First-principles data

- Pm-3m BaNbO3(100) on Cmcm YGe3(010): r2SCAN+rVV10 work of separation 2.86 J m⁻², shortest interatomic distance across the interface 2.55 angstrom, contact potential -0.367 eV
- AgAs2F12 in P-1: r2SCAN+rVV10 in-plane me* 9.4 mₑ, electron effective mass mn* (density of states) 8.3 mₑ, effective density of states at the conduction band edge at 300 K 6.1e+20 per cm³, gap to the next-higher conduction band in the same spin channel 4.29 eV, E_CBM(opposite spin) − E_CBM 3.82 eV, hole effective mass mp* 33 mₑ
- In2CrS4 in Imma, at 300 K: r2SCAN meta-GGA ω at 50% κph accumulation 37 cm^-1, ω at 90% κph accumulation 107 cm^-1
- MnSiN2 (manganese silicon nitride) in R-3m: PBEsol+DMFT (remark: not the ground state) calculated VBM–CBM gap 0.0 eV; vs lab value: MnSiN2 (Pna21): band gap 3.5 eV (powder, diffuse reflectance)
- TiBa2S4 in Pnma, point defect Nb_Ti: r2SCAN+rVV10 with HSE06 band edges (remark: further charges may be stable) (+1/0) level relative to the valence band maximum 2.23 eV, (+1/0) level's depth below the conduction band minimum 0.73 eV
- NiCdBaF6 in P-31c: r2SCAN+U Ni atomic magnetic moment μ(Ni) 1.75 Bohr magnetons
- AgZn2Al in Pmm2: r2SCAN meta-GGA mean Bader atomic volume of silver 18.4 Å^3, mean Bader atomic volume of zinc 15.0 Å^3, mean Bader atomic volume of aluminum 13.0 Å^3
- KNaZnCdSbP in P3m1: DFT (PBEsol) formation enthalpy -0.3 eV/atom
- Ir6RuFe in P4/mmm: r2SCAN meta-GGA elastic constant C11 552 GPa, elastic constant C12 237 GPa, elastic constant C13 225 GPa, elastic constant C33 536 GPa, elastic constant C44 246 GPa, elastic constant C66 258 GPa
- Al16Ni3Sc4 in P4/mmm: r2SCAN meta-GGA interband contribution to ε2 at 0.5 eV 44, interband contribution to ε2 at 0.75 eV 46, interband contribution to ε2 at 1 eV 36, interband contribution to ε2 at 1.25 eV 27, interband contribution to ε2 at 1.5 eV 27, interband contribution to ε2 at 2 eV 24
- orthorhombic Cs2P3 (111) on a hexagonal MoSe2 (0001) substrate: r2SCAN+rVV10 work of separation 0.309 J m⁻², shortest interatomic distance across the interface 3.49 angstrom, interface dipole potential step ΔV -1.80 eV
- C15 Ir2Tm, (100) surface, top layer a half-occupied layer of Ir, then Tm: r2SCAN meta-GGA isotropic surface stress f (tensile positive) 2.4 N/m
- IrGeP in Pmn21: HSE06 + SOC S_undoped(300 K) 345 μV/K, S_undoped(600 K) 186 μV/K, S_undoped(900 K) 136 μV/K
- AmRbPS4 in P21/m: r2SCAN+rVV10 average volume per atom 25 Å³ per atom
- InSrNaCl6 in P-31c: r2SCAN+rVV10 average electron effective mass 0.85 mₑ
- P6/mmm YSi2(10-10) on I-42d AgInTe2(001): r2SCAN+rVV10 (remark: this method failed a lab check: work of separation) work of separation 1.13 J m⁻²
- Mo2Cs3O6F3 in P63/mmc: r2SCAN meta-GGA largest ωLO among the polar modes 946 cm^-1
- ZnCd2HgS4 in Pmn21, (110) surface: r2SCAN meta-GGA surface energy σ 0.4 J m⁻²
- PtS2Cl2 in C2/m, +2.4% strain along [010], no Poisson relaxation: vdW-DF-cx (remark: without LO-TO splitting) highest optical phonon frequency at Γ 431 cm^-1
- LaHfO2N (lanthanum hafnium oxynitride) in I212121: r2SCAN meta-GGA elastic constant C44 89.8 GPa, elastic constant C55 96.6 GPa, elastic constant C66 86.7 GPa
- Cd4SeS3 in Pmn21, point defect N_Se: r2SCAN+rVV10 with HSE06 band edges (remark: further charges may be stable) number of unpaired electrons in the 0 charge state 1, number of unpaired electrons in the -1 charge state 0.00
- MgCu3Te4 in P-43m: r2SCAN meta-GGA electric field gradient Vzz at Cu -1.30 ×10²¹ V/m², EFG asymmetry parameter η at the Cu site 0.00, size of the Cu NMR quadrupolar coupling CQ 6.90 MHz, highest ν_NQR(Cu) 3.45 MHz, electric field gradient Vzz at Mg 0.00 ×10²¹ V/m², electric field gradient Vzz at Te -11.5 ×10²¹ V/m²
- Rh4Sn3As in Pm: r2SCAN meta-GGA average Bader charge of Rh -0.52 e, average Bader charge of Sn 0.68 e, average Bader charge of As 0.04 e
- Rb2UP2O8 in P-3: r2SCAN+U net magnetic moment μ 0.2 μ_B/atom